PBEsol gives the yttrium nickel antimonide YNiSb in F-43m, cubic an average linear thermal expansion coefficient at room temperature of 10.62 ppm/°C, a Grüneisen γ(300 K) of 1.681, a heat capacity at constant pressure (300 K) of 72.42 J/(mol K) and an entropy at 298.15 K of 101.82 J/(mol K).
In experiments on TaC (Fm-3m), the linear thermal expansion coefficient is 6.46 10⁻⁶/K, the heat capacity is 36.4 J/(mol K) and the standard entropy is 10.1 cal/(mol K) (S(298.15 K) - S(0 K)). PBEsol predicts that B1 tantalum monocarbide (TaC) has an average linear thermal expansion coefficient at room temperature of 5.168 ppm/°C, a Grüneisen γ(300 K) of 1.925, a heat capacity at constant pressure (300 K) of 37.16 J/(mol K) and an entropy at 298.15 K of 40.64 J/(mol K).
PBE predicts that rock-salt strontium selenide (SrSe) has an average linear thermal expansion coefficient at room temperature of 15.58 ppm/°C, a Grüneisen γ(300 K) of 1.498, a heat capacity at constant pressure (300 K) of 49.64 J/(mol K) and an entropy at 298.15 K of 83.36 J/(mol K).
In experiments on Ir0.75Rh0.25 (alloy, Fm-3m), the linear thermal expansion coefficient is 7.63 10⁻⁶/K (295 to 403 K, push-rod dilatometry). PET-OMAD-S (machine-learned potential) gives Ir3Rh intermetallic in Pm-3m, cubic an average linear thermal expansion coefficient at room temperature of 6.797 ppm/°C, a Grüneisen γ(300 K) of 2.640, a heat capacity at constant pressure (300 K) of 96.56 J/(mol K) and an entropy at 298.15 K of 133.04 J/(mol K).
As measured, InAs (F-43m) at ambient pressure has a linear thermal expansion coefficient of 4.7 10⁻⁶/K (300 K), a Grüneisen parameter of 0.57 (high-temperature value, thermal expansion), a heat capacity of 47.8 J/(mol K) (300 K) and a standard entropy of 75.7 J/(mol K) (single crystal, 298 K). PBEsol gives cubic indium(III) arsenide (InAs) in F-43m, cubic (under 3 GPa pressure) an average linear thermal expansion coefficient at room temperature of 2.295 ppm/°C, a Grüneisen γ(300 K) of 0.331, a heat capacity at constant pressure (300 K) of 47.28 J/(mol K) and an entropy at 298.15 K of 77.38 J/(mol K).
PBEsol predicts that CsCl-type YTl in Pm-3m, cubic has an average linear thermal expansion coefficient at room temperature of 16.47 ppm/°C, a Grüneisen γ(300 K) of 1.935, a heat capacity at constant pressure (300 K) of 51.36 J/(mol K) and an entropy at 298.15 K of 99.20 J/(mol K).
In the lab, PbSe (Fm-3m) shows a linear thermal expansion coefficient of 20 10⁻⁶/K (NaCl type), a Grüneisen parameter of 2 (powder, 298 K, thermodynamic), a heat capacity of 50.2 J/(mol K) (298.15 K, evaluated compilation) and a standard entropy of 102.5 J/(mol K) (298.15 K, evaluated compilation). PET-OMAD-S (machine-learned potential) predicts that rock-salt PbSe in Fm-3m has an average linear thermal expansion coefficient at room temperature of 22.02 ppm/°C, a Grüneisen γ(300 K) of 2.195, a heat capacity at constant pressure (300 K) of 51.36 J/(mol K) and an entropy at 298.15 K of 105.32 J/(mol K).
PBEsol gives In4PN3 in P-43m, cubic an average linear thermal expansion coefficient at room temperature of 4.603 ppm/°C, a Grüneisen γ(300 K) of 0.778, a heat capacity at constant pressure (300 K) of 166.56 J/(mol K) and an entropy at 298.15 K of 207.20 J/(mol K).
In experiments on GaP (F-43m), the linear thermal expansion coefficient is 5.3 10⁻⁶/K (zincblende, single crystal, 300 K, n-type, 1-8e16 cm-3), the Grüneisen parameter is 0.76 (high-temperature value, thermal expansion), the heat capacity is 43.8 J/(mol K) (298 K) and the standard entropy is 52.3 J/(mol K) (cubic, 298 K). PBEsol predicts that zinc-blende gallium(III) phosphide (GaP) in F-43m, cubic has an average linear thermal expansion coefficient at room temperature of 5.013 ppm/°C, a Grüneisen γ(300 K) of 0.700, a heat capacity at constant pressure (300 K) of 43.76 J/(mol K) and an entropy at 298.15 K of 52.40 J/(mol K).
PET-OMAD-S (machine-learned potential) predicts that ordered Sn0.25Si0.75 in P3m1, trigonal (remark: doubtful: differences from other cells or methods may come from unequal k-meshes, smearings or other settings) has an average linear thermal expansion coefficient at room temperature of 0.157 ppm/°C, a Grüneisen γ(300 K) of 0.022, a heat capacity at constant pressure (300 K) of 21.41 J/(mol K) and an entropy at 298.15 K of 28.03 J/(mol K).
In experiments on HgS (F-43m), the linear thermal expansion coefficient is 7.7 10⁻⁶/K (zincblende, 300 K), the heat capacity is 48.8 J/(mol K) (sphalerite, 300 K) and the standard entropy is 19.9 cal/(mol K) (metacinnabar). PBE predicts that beta-mercuric sulfide (HgS) in F-43m, cubic has an average linear thermal expansion coefficient at room temperature of 6.579 ppm/°C, a Grüneisen γ(300 K) of 0.684, a heat capacity at constant pressure (300 K) of 47.56 J/(mol K) and an entropy at 298.15 K of 90.38 J/(mol K).
In the lab, NaF (Fm-3m) shows a linear thermal expansion coefficient of 36 10⁻⁶/K (NaCl type), a Grüneisen parameter of 1.57 (expansion), a heat capacity of 46.85 J/(mol K) (298 K) and a standard entropy of 51.46 J/(mol K) (298.15 K). PBEsol gives rock-salt sodium fluoride (NaF) in Fm-3m, cubic an average linear thermal expansion coefficient at room temperature of 31.66 ppm/°C, a Grüneisen γ(300 K) of 1.562, a heat capacity at constant pressure (300 K) of 47.18 J/(mol K) and an entropy at 298.15 K of 51.20 J/(mol K).
As measured, LiCl (Fm-3m) has a linear thermal expansion coefficient of 44.8 10⁻⁶/K (crystallites supported on Dy2O3/MgO catalyst, from shift of d-values below melting, high-temperature XRD), a Grüneisen parameter of 1.69 (NaCl structure, 298 K, thermodynamic), a heat capacity of 48 J/(mol K) (298.15 K, evaluated compilation) and a standard entropy of 59.3 J/(mol K) (cubic, 298 K). PBEsol gives rock-salt lithium chloride (LiCl) an average linear thermal expansion coefficient at room temperature of 41.71 ppm/°C, a Grüneisen γ(300 K) of 1.873, a heat capacity at constant pressure (300 K) of 49.12 J/(mol K) and an entropy at 298.15 K of 57.66 J/(mol K).
When LiH (Fm-3m) is measured, the linear thermal expansion coefficient is 36 10⁻⁶/K (NaCl type), the heat capacity is 27.87 J/(mol K) (298 K) and the standard entropy is 20.08 J/(mol K) (298.15 K). LDA gives B1 lithium hydride (LiH) (remark: doubtful) an average linear thermal expansion coefficient at room temperature of 25.75 ppm/°C, a Grüneisen γ(300 K) of 1.080, a heat capacity at constant pressure (300 K) of 26.66 J/(mol K) and an entropy at 298.15 K of 17.192 J/(mol K).
PBE predicts that the calcium magnesium oxide CaMg3O4 in Pm-3m, cubic has an average linear thermal expansion coefficient at room temperature of 15.10 ppm/°C, a Grüneisen γ(300 K) of 1.973, a heat capacity at constant pressure (300 K) of 165.84 J/(mol K) and an entropy at 298.15 K of 147.36 J/(mol K).
Measurements on Au (Fm-3m) find a linear thermal expansion coefficient of 14 10⁻⁶/K (bonding wire), a Grüneisen parameter of 2.9 (300 K, nominal value), a heat capacity of 25.4 J/(mol K) (293 K) and a standard entropy of 47.4 J/(mol K) (fcc, 298 K). PBEsol predicts that Au (gold) in Fm-3m, cubic has an average linear thermal expansion coefficient at room temperature of 14.55 ppm/°C, a Grüneisen γ(300 K) of 3.170, a heat capacity at constant pressure (300 K) of 25.72 J/(mol K) and an entropy at 298.15 K of 48.00 J/(mol K).
As measured, NbC (Fm-3m) has a linear thermal expansion coefficient of 6.84 10⁻⁶/K (face-centred cubic), a heat capacity of 36.23 J/(mol K) (single crystal, 298 K) and a standard entropy of 35.1 J/(mol K) (298 K). PBE gives rock-salt NbC in Fm-3m an average linear thermal expansion coefficient at room temperature of 6.321 ppm/°C, a Grüneisen γ(300 K) of 2.052, a heat capacity at constant pressure (300 K) of 38.28 J/(mol K) and an entropy at 298.15 K of 36.78 J/(mol K).
Measurements on GaAs (F-43m) at ambient pressure find a Grüneisen parameter of 0.75 (high-temperature value, thermal expansion) and a standard entropy of 64 J/(mol K). Measurements on GaAs (cubic, F-43m) at ambient pressure find a linear thermal expansion coefficient of 5.9 10⁻⁶/K. Measurements on GaAs (zincblende, F-43m) at ambient pressure find a heat capacity of 50.6 J/(mol K) (300 K). PBEsol predicts that ZB gallium(III) arsenide (GaAs) (under 8 GPa pressure) has an average linear thermal expansion coefficient at room temperature of 2.466 ppm/°C, a Grüneisen γ(300 K) of 0.422, a heat capacity at constant pressure (300 K) of 45.72 J/(mol K) and an entropy at 298.15 K of 63.66 J/(mol K).
PBE predicts that B2 ScAg in Pm-3m has an average linear thermal expansion coefficient at room temperature of 14.74 ppm/°C, a Grüneisen γ(300 K) of 1.770, a heat capacity at constant pressure (300 K) of 50.76 J/(mol K) and an entropy at 298.15 K of 85.62 J/(mol K).
When Ta (Im-3m) at ambient pressure is measured, the heat capacity is 25.3 J/(mol K) (273 to 373 K, mean over range) and the standard entropy is 9.9 cal/(mol K) (298 K). When Ta (bcc, Im-3m) at ambient pressure is measured, the linear thermal expansion coefficient is 6.55 10⁻⁶/K (273 to 373 K) and the Grüneisen parameter is 1.7. PBEsol predicts that alpha-tantalum metal (Ta) (under 16 GPa pressure) has an average linear thermal expansion coefficient at room temperature of 5.113 ppm/°C, a Grüneisen γ(300 K) of 1.622, a heat capacity at constant pressure (300 K) of 25.09 J/(mol K) and an entropy at 298.15 K of 38.27 J/(mol K).
PBEsol predicts that ordered Sc0.75In0.25N in Pm-3m, cubic has an average linear thermal expansion coefficient at room temperature of 8.627 ppm/°C, a Grüneisen γ(300 K) of 1.872, a heat capacity at constant pressure (300 K) of 39.84 J/(mol K) and an entropy at 298.15 K of 35.92 J/(mol K).
PBEsol gives LiZnP in F-43m an average linear thermal expansion coefficient at room temperature of 14.90 ppm/°C, a Grüneisen γ(300 K) of 1.336, a heat capacity at constant pressure (300 K) of 66.09 J/(mol K) and an entropy at 298.15 K of 73.50 J/(mol K).
PBEsol gives chalcopyrite silver aluminium telluride (AgAlTe2) an average linear thermal expansion coefficient at room temperature of 5.448 ppm/°C, a Grüneisen γ(300 K) of 0.624, a heat capacity at constant pressure (300 K) of 94.68 J/(mol K) and an entropy at 298.15 K of 166.28 J/(mol K).
PBEsol gives the tantalum titanium carbide Ta3TiC4 in Pm-3m, cubic an average linear thermal expansion coefficient at room temperature of 5.050 ppm/°C, a Grüneisen γ(300 K) of 1.778, a heat capacity at constant pressure (300 K) of 146.16 J/(mol K) and an entropy at 298.15 K of 143.76 J/(mol K).
PET-OMAD-S (machine-learned potential) gives the tantalum aluminum boride Ta2AlB6 in R-3m, rhombohedral an average linear thermal expansion coefficient at room temperature of 7.474 ppm/°C, a Grüneisen γ(300 K) of 1.722, a heat capacity at constant pressure (300 K) of 150.03 J/(mol K) and an entropy at 298.15 K of 135.81 J/(mol K).
PET-OMAD-S (machine-learned potential) predicts that ordered CuI0.25Br0.75 in P-43m, cubic has an average linear thermal expansion coefficient at room temperature of 12.84 ppm/°C, a Grüneisen γ(300 K) of 1.149, a heat capacity at constant pressure (300 K) of 49.08 J/(mol K) and an entropy at 298.15 K of 89.42 J/(mol K).
Experimentally, Pt (Fm-3m) has a linear thermal expansion coefficient of 9 10⁻⁶/K (fcc, 293 K), a Grüneisen parameter of 2.54 (derived from expansion, compressibility and heat capacity), a heat capacity of 26.4 J/(mol K) (293 K) and a standard entropy of 41.6 J/(mol K) (298.15 K, evaluated compilation). PET-OMAD-S (machine-learned potential) predicts that Pt (platinum) in Fm-3m, cubic has an average linear thermal expansion coefficient at room temperature of 9.483 ppm/°C, a Grüneisen γ(300 K) of 2.802, a heat capacity at constant pressure (300 K) of 24.75 J/(mol K) and an entropy at 298.15 K of 40.35 J/(mol K).
PET-OMAD-S (machine-learned potential) gives Hf3TaC4 in Pm-3m an average linear thermal expansion coefficient at room temperature of 5.980 ppm/°C, a Grüneisen γ(300 K) of 1.725, a heat capacity at constant pressure (300 K) of 152.00 J/(mol K) and an entropy at 298.15 K of 161.76 J/(mol K).
PBEsol predicts that rock-salt scandium monosulfide (ScS) (under 2.5 GPa pressure) has an average linear thermal expansion coefficient at room temperature of 10.86 ppm/°C, a Grüneisen γ(300 K) of 1.766, a heat capacity at constant pressure (300 K) of 45.76 J/(mol K) and an entropy at 298.15 K of 51.16 J/(mol K).
Experimentally, KF (Fm-3m) has a linear thermal expansion coefficient of 30 10⁻⁶/K, a Grüneisen parameter of 1.45 (298 K, thermal expansion), a heat capacity of 49.04 J/(mol K) (298 K) and a standard entropy of 66.57 J/(mol K) (298 K). PBEsol gives rock-salt potassium fluoride (KF) an average linear thermal expansion coefficient at room temperature of 32.70 ppm/°C, a Grüneisen γ(300 K) of 1.591, a heat capacity at constant pressure (300 K) of 49.42 J/(mol K) and an entropy at 298.15 K of 66.48 J/(mol K).